Formula, Symmetry, Case, Functional, Remark, Result, experimental value
rhombohedral Pb2CaAs2, No. 166, -, r2SCAN+rVV10, -, average net Bader charge per Ca atom 1.43 e; average net Bader charge per Pb atom 0.49 e; average net Bader charge per As atom -1.20 e, -
rhombohedral La5SbTe4, No. 166, element: Te, "r2SCAN+rVV10, harmonic", -, "r2SCAN frequency of the lowest optical mode at Γ (negative values denote imaginary frequencies) 47 1/cm; highest Γ-point phonon frequency without LO-TO splitting (r2SCAN) 152 1/cm; lowest cell-doubling phonon frequency (r2SCAN, negative if imaginary) 24 1/cm; frequency of the leading phonon instability in r²SCAN (negative, 0 if no mode is unstable) 0 1/cm; phonon cutoff frequency from r2SCAN 152 1/cm; centre of gravity of the r²SCAN vibrational density of states 102 1/cm", -
hexagonal AlNiLa3S7, No. 173, -, DFT (r2SCAN), -, F_vib(50 K) 37 meV atom⁻¹; F_vib(100 K) 33 meV atom⁻¹; F_vib(200 K) 16 meV atom⁻¹; F_vib(298 K) -11 meV atom⁻¹; F_vib(600 K) -136 meV atom⁻¹; F_vib(1000 K) -360 meV atom⁻¹, -
orthorhombic Ru2MgY2, No. 71, -, DFT (r2SCAN), -, bulk modulus 89 GPa, -
monoclinic Ga9Pd3Mg2, No. 15, -, DFT (r2SCAN), -, Ga–Ga nearest-neighbor distance 2.47 Å; Pd–Ga nearest-neighbor distance 2.47 Å; Mg–Pd nearest-neighbor distance 2.88 Å, -
BaTe2, I4/mcm, "Te vacancy, in the growth that favours it most", r2SCAN+rVV10 with HSE06 band edges, -, formation energy at the VBM for charge state 0 0.91 eV; formation energy at the VBM for charge state -1 1.99 eV, -
orthorhombic PdLaBaGe, No. 59, (001) slab, r2SCAN+rVV10, -, surface energy 0.40 J m⁻², -
monoclinic VTiRbBr6, No. 15, -, r2SCAN+U+rVV10, -, opposite-spin valence band edge below the VBM 1.66 eV; fully spin-polarised energy range at the bottom of the conduction band 0.72 eV, -
orthorhombic Bi2O5Te, No. 36, -, hybrid DFT (HSE06), -, ΔH_f -1.06 eV/atom, -
orthorhombic SnPb3AuKRbCs, No. 31, -, G0W0 with spin-orbit coupling, -, theoretical band-gap energy 1.07 eV, -
monoclinic BiBa2SbO6, No. 8, -, DFT (r2SCAN), -, average volume per atom 15.9 Å3/atom, BiBa2SbO6 (R-3): volume 15.66 Å³/atom (diffraction)
orthorhombic ZnIrLaCa, No. 38, -, hybrid DFT (HSE06), -, density of electronic states g(E) within roughly 0.2 eV on either side of the Fermi level 0.517 states/eV per atom; Fermi velocity averaged over the Fermi surface 4.068 10⁵ m/s; polycrystalline shear modulus in the Voigt-Reuss-Hill approximation 24.90 GPa; E_Hill 65.26 GPa; isotropic Poisson ratio (VRH) 0.311; aggregate compressional wave velocity V_P 3.532 km/s, -
tetragonal CrHf8, No. 139, in the unit cell of Nb8Cr, PBEsol+DMFT, -, maximum PM-phase persistent d-shell moment 0.559 Bohr magnetons; max. d-shell μ_inst 2.029 Bohr magnetons; QP mass enhancement 1.096, -
monoclinic EuTiP2O8, No. 5, -, DFT (r2SCAN), -, μ_0M_s 0.54 T; degree of spin polarisation at the Fermi energy 100 %, -
GaAlS3, Cc, -, DFT (r2SCAN), -, r2SCAN band gap before spin-orbit correction 2.76 eV, -
cubic Au6Ca2Ge, No. 225, -, DFT (r2SCAN), -, unscreened free-electron (Drude) plasma energy 6.32 eV; ħω of the lowest plasmon 10.61 eV; plasmonic quality factor −ε_1/ε_2 at 633 nm 0.49; α_s (opaque sample) 25 %; VLT (10 nm film) 27 %; interband ε_2 averaged over 800–2500 nm 29, -
rhombohedral Zr4O, No. 148, "(0001) slab, terminated by 3 Zr over O and 3 Zr and, on the other side, terminated by O over 3 Zr and 3 Zr", DFT (r2SCAN), -, avg. surface energy γ_s 1.81 J m⁻²; average tensile surface stress (τ_11 + τ_22)/2 0.6 N/m, -
orthorhombic SnInF5, No. 71, -, DFT (PBEsol), doubtful: two programs disagree under PBEsol, theoretical band-gap energy 1.90 eV, -
cubic VNbF6, No. 225, "neutral interstitial F, supercell of 32 atoms", DFT-LDA, not the ground state, density of electronic states g(E) within roughly 0.4 eV on either side of the Fermi level 0.647 states/eV per atom; electron spin polarization in an energy window around E_F -35.26 %; net spin magnetic moment per cell 9.001 Bohr magnetons; max. atomic spin moment m_s 2.362 Bohr magnetons, -
cubic Al16Pt7Hf6, No. 225, -, DFT (r2SCAN), -, average phonon frequency of the Hf atoms 116 1/cm; average phonon frequency of the Pt atoms 111 1/cm; average phonon frequency of the Al atoms 297 1/cm, -
monoclinic ZnBr3, No. 5, -, WC, doubtful: it includes the strain energy of another functional's geometry, ΔH_f -0.79 eV/atom, -
tetragonal SrBa2BN3, No. 123, -, DFT (r2SCAN), -, conduction-band effective mass 0.47 m0, -
monoclinic FeCuAgF6, No. 15, -, r2SCAN+U, -, net magnetization 0.00 μ_B/atom, -
monoclinic Co3Si4O10Cl2, No. 12, -, r2SCAN+U+rVV10, -, exfoliation energy per unit area 17.1 meV Å⁻², -
MgIr2S4, Fd-3m, -, DFT (r2SCAN), -, theoretical band-gap energy 1.41 eV, -
rhombohedral RhFeSr3O6, No. 167, -, r2SCAN+U, -, electron density-of-states effective mass 16 m0; conduction band effective density of states N_c at 300 K 1.6e+21 cm^-3; energy distance to the next-lowest conduction band with the same spin orientation 0.00 eV; separation between E_c↑ and E_c↓ 1.16 eV; hole effective mass 2.5 m0; hole density-of-states effective mass 2.3 m0, -
hexagonal PtYGe, No. 187, -, DFT (r2SCAN), -, resistivity–mean free path product along the worst axis 21.8 ×10⁻¹⁶ Ω m², -
Y3ZnGa2, I4/mmm, +1.5% biaxial strain in the (001) plane, DFT (PBEsol), -, density of electronic states g(E) within roughly 0.4 eV on either side of the Fermi level 0.606 states/eV per atom; strain energy 2.740 meV atom⁻¹; mean in-plane stress σ_∥ (positive = tensile) 1.523 GPa, -
Cs3PdH5, P4/mbm, -, DFT (r2SCAN), without LO-TO splitting, highest optical phonon frequency at Γ 1871 1/cm, -
rock salt BaS, No. 225, -, r2SCAN+rVV10, -, average volume per atom 32.6 Å3/atom, volume 32.58 Å³/atom (diffraction)
Heusler Co2TiAl, Fm-3m, -, RPBE, -, spin moment per Co atom 0.66 Bohr magnetons, ordered moment 0.35 μB (for Co)
Pca21 HfO2(110) on P21/m HfS3(001), -, -, r2SCAN+rVV10, -, interfacial work of separation 0.62 J m⁻²; minimum distance across the interface d_min 2.88 Å; interfacial dipole energy 0.61 eV, -